Formula	Space group	System	Theory	Remark	Result	measured
SrY2PdO5	P4/mbm	-	HSE06 hybrid DFT	-	optical permittivity ε_opt 4.47; refractive index 2.11; birefringence Δn 0.098; below-gap reflectance 0.128; α_e 15.5 Å³ per formula unit	-
rhombohedral CdInPS	R3m, no. 160	point defect V_{In}, under the most favorable growth conditions for the defect	r²SCAN+rVV10 with HSE06 band edges	further charges may be stable	energy of defect formation with the Fermi level at the gap centre 2.67 eV	-
orthorhombic Rb2CaCdSb2	Ibam, no. 72	-	r²SCAN+rVV10	-	Sb 5p orbital occupancy per atom 4.8; band center ε_5p − E_VBM of occupied Sb states -0.98 eV	-
monoclinic KSbO2	C2/c, no. 15	-	PBEsol+D3(BJ)	-	mean high-frequency relative permittivity 3.802; polarization-averaged long-wavelength refractive index 1.950	-
Pt3Ag	Cmmm	-	GGA-PBEsol	-	volume per atom 15.3 Å^3/atom	Pt3Ag (Pm-3m): volume = 14.83 Å³/atom (diffraction)
cubic Sm2MnGa6	Fm-3m, no. 225	-	r2SCAN meta-GGA	-	total magnetic moment μ_tot excluding 4f electrons 2.66 μB per formula unit; magnetisation excluding the 4f contribution 0.18 T; P(E_F) in % without 4f magnetic moments 3	-
rhombohedral CaMgTe2	R-3m, no. 166	(0001)-plane biaxial strain: -3.6%	GGA-PBEsol	-	volume per atom 27.1 Å^3/atom	-
trigonal BaCaAu2Ge2	P-3m1, no. 164	-	r2SCAN meta-GGA	-	imaginary part of the interband dielectric function at 3 eV 9.8; imaginary part of the interband dielectric function at 5 eV 6.1	-
triclinic C17H16Cl3N3O	P-1, no. 2	-	r²SCAN+rVV10	-	NN H–N separation 1.02 Å; NN C–H separation 1.08 Å; NN O–N separation 1.29 Å; NN C–N separation 1.30 Å; d_NN(C–C) 1.38 Å; NN C–Cl separation 1.74 Å	-
orthorhombic MgNi2Ga5	Immm, no. 71	-	r2SCAN meta-GGA	-	mean Bader charge on magnesium atoms 1.57 e; mean Bader charge on nickel atoms -0.92 e; mean Bader charge on gallium atoms 0.05 e	-
orthorhombic RbTlAu2I4 (010)	I222, no. 23	8.5 Å slab	SCAN+rVV10	doubtful: it includes the strain energy of another functional's geometry	surface energy 0.16 J m-2	-
tetragonal Mg2GeSiAs4	I-4, no. 82	-	GGA-PBEsol	-	Debye temperature from elastic constants 297.7 K	-